Zr2InN (P63/mmc), dilute Al solute
functional: DFT-r2SCAN
remark: it replaces In; with a chemical potential of -0.57 eV for the replaced atom
solution enthalpy referenced to the pure solute element: -0.41 eV

Y2NI3 (C2/m)
functional: r²SCAN+rVV10
theoretical lowest direct energy gap with spin–orbit effects: 1.30 eV

tetragonal Pt$_4$TaY$_2$Si$_3$ (No. 115)
functional: DFT-r2SCAN
plasma energy ħω_p: 2.79 eV
root-mean-square Fermi velocity: 3.33 ×10⁵ m/s
bulk resistivity × electron mean free path: 23.8 ×10⁻¹⁶ Ω m²
minimum plasma frequency: 1.98 eV
ħω_p (max): 3.11 eV
product of bulk resistivity and mean free path (ρ$_{0λ}$) along the optimal axis: 19.5 ×10⁻¹⁶ Ω m²

triclinic Bi$_3$B$_7$O$_{12}$ (No. 2)
functional: DFT-r2SCAN
convex hull distance ΔE$_{hull}$: 89 meV atom⁻¹
energy of cohesion: 5.95 eV/atom
density: 5.22 g/cc
formation energy per atom including spin-orbit coupling: -2.107 eV/atom

Fm$\bar{3}$m Au(111) contact to I4$_1$/a SrZnF$_4$(101)
functional: r²SCAN+rVV10 with HSE06 band edges
remark: this method failed a lab check: a barrier's change between two metals on one substrate
electron barrier height: 3.61 eV
hole barrier height: 4.04 eV

trigonal CuNi$_3$Sr$_2$Si$_2$ (No. 156)
functional: DFT-r2SCAN
color coordinate L*: 75
a*: 2
colour coordinate b*: 3
CIELAB chroma: 3

rhombohedral ReLiO$_3$(11$\bar{2}$0) surface (No. 161), 7.6 Å thick film
functional: AM05
workfunction: 4.17 eV

orthorhombic ZnY$_2$S$_4$ (No. 62), electron carriers
functional: HSE06 + spin-orbit coupling
(S²σ/τ)_max at room temperature: 12 ×10¹⁰ W/(m K² s)

monoclinic PuAcNa$_2$Te$_4$ (No. 10)
functional: r²SCAN+rVV10
Ac 6d electron count per atom (filled states): 1.9
Ac 5f electron count per atom (filled states): 0.4
VBM-referenced center of mass of the occupied Ac 5f partial DOS: -2.55 eV
Pu 6d electron count per atom (filled states): 2.1
Pu 5f electron count per atom (filled states): 5.3
VBM-referenced center of mass of the occupied Pu 5f partial DOS: -0.89 eV

CaV$_{0.25}$Fe$_{0.75}$O$_3$ (No. 62), random solid solution
functional: r²SCAN+U
mixing enthalpy ΔH$_{mix}$: -46.3 meV atom⁻¹
alloy interaction parameter: -1.234 eV per shared site
net magnetic spin moment μ$_{spin}$: 0.65 μB per atom
density: 4.35 g/cc
excess volume relative to Vegard's law: 1.5 %

K2MgF4 (I4/mmm), holes
functional: HSE06 + spin-orbit coupling
remark: The holes are so heavy that they may hop rather than move in bands, which the calculation assumes
Seebeck coefficient α for a doping density of 1e+18/cm³ at 600 K: 888 μV/K
Seebeck coefficient α for a doping density of 1e+19/cm³ at 600 K: 689 μV/K
Seebeck coefficient α for a doping density of 1e+20/cm³ at 600 K: 492 μV/K
Seebeck coefficient α for a doping density of 1e+21/cm³ at 600 K: 299 μV/K

tetragonal VCa$_2$O$_4$ (No. 122)
functional: r²SCAN+U
V 3d electron count per atom (filled states): 3.0
VBM-referenced center of mass of the occupied V 3d partial DOS: -4.11 eV
O 2p electron count per atom (filled states): 5.1
VBM-referenced center of mass of the occupied O 2p partial DOS: -4.08 eV

NH4VO3 (Pbcm)
functional: r²SCAN+rVV10
average QTAIM atomic volume of N: 14.7 Å³
average QTAIM atomic volume of H: 2.4 Å³
average QTAIM atomic volume of V: 7.6 Å³
average QTAIM atomic volume of O: 16.3 Å³

tetragonal Au$_2$AgO$_4$ (No. 88), at 600 kelvin
functional: DFT-r2SCAN
size of cubic forces relative to harmonic forces in per cent for classical thermal motion: 20
percentage share of four-phonon interactions in the scattering of heat-conducting phonons: 11
tunnelling contribution as a percentage of thermal conductivity: 5

hexagonal WP (No. 187)
functional: mBEEF
average volume per atom: 14.1 Å³/atom
lab value: WP (Pnma): volume 14.39 Å³/atom (diffraction)

Co3Al4 (R-3m)
functional: DFT-r2SCAN
remark: the magnetic order is undecided
largest atomic magnetic moment: 0.51 Bohr magnetons
magnetization: 0.00 T
spin polarization ratio at the Fermi energy (absolute value): 0.00 %
energy advantage of parallel spin alignment over the best alternative arrangement: -1 meV per magnetic atom